Computed values

hexagonal Rb₆CdO₄ (space group P6₃mc, No. 186) | r2SCAN meta-GGA | theoretical band gap: 1.90 eV
tetragonal Sr₂Rh₄B (space group I4/mmm, No. 139) | r2SCAN meta-GGA | volume: 19.6 Å³ per atom
monoclinic SiP₂O₇ (space group P2₁/c, No. 14) | r2SCAN meta-GGA | gap slope with pressure: 64.4 meV/GPa | theoretical gap slope with log volume: -11.9 eV | theoretical least direct gap slope with log volume: -11.9 eV | hydrostatic bulk modulus: 185 GPa
cubic SrHfF₆ (space group Fm3̄m, No. 225) | DFT (PBEsol) | shear modulus (Hill average): 19.45 GPa | Young's modulus (Hill average): 51.82 GPa | elastic constant C11: 135.8 GPa | elastic constant C12: 9.44 GPa | elastic constant C44: 6.30 GPa
hexagonal Ba₄Mg₃H₁₄ (space group P6̄2m, No. 189) | r2SCAN meta-GGA | distance to the next valence band: 0.78 eV
monoclinic C₄H₁₄CdCl₄N₂ (space group P2₁/c, No. 14), n-type carriers | HSE06 + SOC | Seebeck coefficient at 900 K (doping 1e+18 per cm³): -617 μV/K | Seebeck coefficient at 900 K (doping 1e+19 per cm³): -419 μV/K | Seebeck coefficient at 900 K (doping 1e+20 per cm³): -225 μV/K | Seebeck coefficient at 900 K (doping 1e+21 per cm³): -56 μV/K
C8H6N2 (space group P212121) | r²SCAN+rVV10 | theoretical band gap: 2.76 eV
monoclinic Sr₂Zn₂In₃Ga₃ (space group C2, No. 5) | HSE06 hybrid DFT | volume: 23.8 Å³ per atom
amorphous Hf76Ti13Al11 oxide | r²SCAN with HSE06's shift (remark: a learned potential made the glass) | theoretical Tauc gap: 4.376 eV | refractive index at 633 nm: 2.091
tetragonal Sc₂SnTe (space group I4̄2d, No. 122) | DFT (PBEsol) | theoretical smallest direct gap: 0.313 eV
SrNb₄O₆(001)/BaO(100) | r²SCAN+rVV10 | shortest distance across: 2.20 Å | interface dipole: 2.35 eV
monoclinic MgAgF₄ (space group P2₁/c, No. 14) | DFT (PBEsol) | energy of formation: -2.27 eV per atom
tetragonal HfO₂(101)/SrF₂(111) interface | r²SCAN+rVV10 with HSE06 band edges | valence offset (film less substrate): 2.52 eV | conduction offset (film less substrate): -0.244 eV
triclinic Na₂Cu(SeO₄)₂ (space group P1̄, No. 2) | r2SCAN meta-GGA | hole mass (at 7° from [110]): 6.9 m_e | hole mass (at 6° from [1−10]): 12 m_e
orthorhombic CaAl (space group Pbcm, No. 57) | r2SCAN meta-GGA | interband ε2 (0.5 eV): 61 | interband ε2 (0.75 eV): 48 | interband ε2 (1 eV): 35 | interband ε2 (1.25 eV): 27 | interband ε2 (1.5 eV): 24 | interband ε2 (2 eV): 16
SrAgAu2Al (space group I-4m2) | r2SCAN meta-GGA (remark: metallic, and in good metals electrons carry most of the heat) | bulk over shear modulus: 6.21 | longitudinal sound speed: 3.16 km/s | transverse sound speed: 1.15 km/s | mean sound speed: 1.31 km/s | Debye temperature: 138 K | minimum lattice thermal conductivity: 0.38 W/(m K)
orthorhombic Zr₄Ni₃Ir (space group Pmm2, No. 25) | r2SCAN meta-GGA | interband ε2 (0.5 eV): 87 | interband ε2 (0.75 eV): 58 | interband ε2 (1 eV): 42 | interband ε2 (1.25 eV): 32 | interband ε2 (1.5 eV): 28 | interband ε2 (2 eV): 22
tetragonal Pu₃Al (space group P4mm, No. 99), (001) biaxial strain, ε = +1.2% | PET-OMat-S (machine-learned potential) | volume: 21.3 Å³ per atom
monoclinic VB₃ (space group C2/m, No. 12) | DFT (PBEsol) | volume: 7.6 Å³ per atom
tetragonal Mg₇Au₂Sn (space group I4/mmm, No. 139) | r2SCAN meta-GGA | volume: 21.7 Å³ per atom
stillwellite-type BaBPO₅, for T = 300 K | r2SCAN meta-GGA | frequency below which heat is carried in 100 nm grains (50%): 82 cm-1 | frequency below which heat is carried in 100 nm grains (90%): 636 cm-1
Sn3Se3S (space group Cmcm) | r²SCAN+rVV10 | resistivity times mean free path along worst axis: 33.0 ×10⁻¹⁶ Ω m²
monoclinic Sc₆GeAs₂Se₃ (space group C2/m, No. 12) | r2SCAN meta-GGA | elastic constant (C46): -7.5 GPa
Mo5Si3 (space group P63/mcm) | r2SCAN meta-GGA (remark: metallic, and in good metals electrons carry most of the heat) | electronic thermal conductivity by Wiedemann Franz at 300 K: 10 W/(m K) | bulk over shear modulus: 2.00 | longitudinal sound speed: 7.17 km/s | transverse sound speed: 3.92 km/s | mean sound speed: 4.38 km/s | Debye temperature: 535 K | minimum lattice thermal conductivity: 1.4 W/(m K) [experiment: Mo5Si3 (tetragonal W5Si3 type, I4/mcm): Debye temperature = 619 K (calorimetric, heat capacity)]